{"formula": "potassium lithium osmium oxide KLiOs₂O₆", "sg": "R3", "xc": "r²SCAN", "largest atomic moment [μB]": 0.61, "magnetisation [T]": 0.00, "lead of parallel spins over the best other order [meV per magnetic atom]": -38}
{"formula": "copper iron fluoride Cu₃FeF₆", "sg": "R3̄", "xc": "r2SCAN+U", "largest atomic moment [μB]": 4.07, "magnetisation [T]": 0.00, "lead of parallel spins over the best other order [meV per magnetic atom]": -3}
{"formula": "ruthenium vanadium fluoride RuVF₈", "sg": "P1̄", "xc": "r2SCAN+U", "largest atomic moment [μB]": 1.05, "magnetisation [T]": 0.00, "lead of parallel spins over the best other order [meV per magnetic atom]": -5}
{"formula": "maricite-type NaNiPO₄", "xc": "r²SCAN", "largest atomic moment [μB]": 1.67, "magnetisation [T]": 0.00, "lead of parallel spins over the best other order [meV per magnetic atom]": -9}
{"formula": "strontium manganese nitride SrMn₂N₂", "sg": "I4/mmm", "xc": "r²SCAN", "largest atomic moment [μB]": 3.21, "magnetisation [T]": 0.00, "lead of parallel spins over the best other order [meV per magnetic atom]": -592}
{"formula": "Rb2MnCl4", "sg": "I4/mmm", "xc": "GGA-PBE", "largest atomic moment [μB]": 4.29, "magnetisation [T]": 0.00, "lead of parallel spins over the best other order [meV per magnetic atom]": -74, "expt.": "ordered moment 4.4 μB (tetragonal, for Mn, 4.2 K)"}
{"formula": "lithium nickel oxide LiNi₃O₆", "sg": "R3", "xc": "r²SCAN", "largest atomic moment [μB]": 0.70, "magnetisation [T]": 0.14, "size of the spin polarisation at Fermi level [%]": 100, "lead of parallel spins over the best other order [meV per magnetic atom]": 45}
{"formula": "palladium fluoride PdF₃", "sg": "P3̄1c", "xc": "r²SCAN", "largest atomic moment [μB]": 1.26, "magnetisation [T]": 0.00, "lead of parallel spins over the best other order [meV per magnetic atom]": -42, "expt.": "PdF3 (LiSbF6 type, R-3): saturation moment per atom 0.225 μB (4.2 K, magnetization vs 1/H); PdF3 (R-3): ordered moment 1.75 μB (powder, for Pd, neutron diffraction)"}
{"formula": "manganese iron arsenide MnFe₂As", "sg": "P4/mmm", "xc": "r²SCAN", "largest atomic moment [μB]": 3.31, "magnetisation [T]": 1.96, "size of the spin polarisation at Fermi level [%]": 29, "lead of parallel spins over the best other order [meV per magnetic atom]": 25}
{"formula": "nickel indium fluoride NiInF₃", "sg": "Pm3̄m", "xc": "r2SCAN+U", "largest atomic moment [μB]": 1.75, "magnetisation [T]": 0.00, "lead of parallel spins over the best other order [meV per magnetic atom]": -60}
{"formula": "CeMn4Al8", "sg": "I4/mmm", "xc": "r²SCAN", "largest atomic moment [μB]": 2.89, "magnetisation [T]": 0.00, "size of the spin polarisation at Fermi level [%]": 0.0}
{"formula": "uranium rhenium silicide URe₂Si₂", "sg": "I4/mmm", "xc": "r²SCAN", "remark": "the magnetic order is undecided", "largest atomic moment [μB]": 2.19, "magnetisation [T]": 0.30, "size of the spin polarisation at Fermi level [%]": 6, "lead of parallel spins over the best other order [meV per magnetic atom]": 1}
{"formula": "BaCrS2", "sg": "P4/nmm", "xc": "GGA-PBE", "largest atomic moment [μB]": 3.04, "magnetisation [T]": 0.00, "lead of parallel spins over the best other order [meV per magnetic atom]": -9}
{"formula": "EuOs₄Si₂P₂", "sg": "I4/mmm", "xc": "r²SCAN", "largest atomic moment [μB]": 6.65, "magnetisation [T]": 0.57, "size of the spin polarisation at Fermi level [%]": 50, "lead of parallel spins over the best other order [meV per magnetic atom]": 18}
{"formula": "LuFe2B2", "sg": "I4/mmm", "xc": "r²SCAN", "largest atomic moment [μB]": 1.89, "magnetisation [T]": 0.71, "size of the spin polarisation at Fermi level [%]": 28, "lead of parallel spins over the best other order [meV per magnetic atom]": 6}
{"formula": "lithium cobalt chloride Li₂CoCl₄", "sg": "Cmmm", "xc": "r2SCAN+rVV10", "largest atomic moment [μB]": 2.60, "magnetisation [T]": 0.00, "lead of parallel spins over the best other order [meV per magnetic atom]": -3, "expt.": "ordered moment 2.1 μB (for Co, 1.5 K, zero-field neutron powder diffraction), saturation moment per atom 0.34 μB (powder, in a saturating field, 2.5 K, SQUID magnetisation at 70 kOe)"}
{"formula": "magnesium iron tungsten oxide Mg₂FeWO₆", "sg": "P1", "xc": "r2SCAN+U", "largest atomic moment [μB]": 3.88, "magnetisation [T]": 0.00, "lead of parallel spins over the best other order [meV per magnetic atom]": -117}
{"formula": "beryllium chromium fluoride Be₂CrF₇", "sg": "R3̄", "xc": "r2SCAN+U", "largest atomic moment [μB]": 2.42, "magnetisation [T]": 0.27, "lead of parallel spins over the best other order [meV per magnetic atom]": 0.0}
{"formula": "europium bismuth antimonide EuBiSb", "sg": "Cmcm", "xc": "r2SCAN+rVV10", "largest atomic moment [μB]": 6.84, "magnetisation [T]": 0.00, "size of the spin polarisation at Fermi level [%]": 0.0, "lead of parallel spins over the best other order [meV per magnetic atom]": -6}
{"formula": "potassium molybdenum chloride KMoCl₆", "sg": "P2₁/m", "xc": "r2SCAN+U+rVV10", "largest atomic moment [μB]": 0.74, "magnetisation [T]": 0.00, "lead of parallel spins over the best other order [meV per magnetic atom]": -2}
{"formula": "potassium palladium ruthenium fluoride KPdRuF₇", "sg": "C2/c", "xc": "r²SCAN", "largest atomic moment [μB]": 1.33, "magnetisation [T]": 0.00, "lead of parallel spins over the best other order [meV per magnetic atom]": -14}
{"formula": "CaGd₂B₆C₃", "sg": "R3̄m", "xc": "r²SCAN", "largest atomic moment [μB]": 6.91, "magnetisation [T]": 0.00, "size of the spin polarisation at Fermi level [%]": 0.0, "lead of parallel spins over the best other order [meV per magnetic atom]": -5}
{"formula": "CrWHS₄", "sg": "P3m1", "xc": "r2SCAN+rVV10", "largest atomic moment [μB]": 2.48, "magnetisation [T]": 0.00, "lead of parallel spins over the best other order [meV per magnetic atom]": -52.6}
{"formula": "gadolinium rhodium boride Gd₂Rh₆B", "sg": "R3m", "xc": "r²SCAN", "largest atomic moment [μB]": 7.10, "magnetisation [T]": 0.55, "size of the spin polarisation at Fermi level [%]": 10}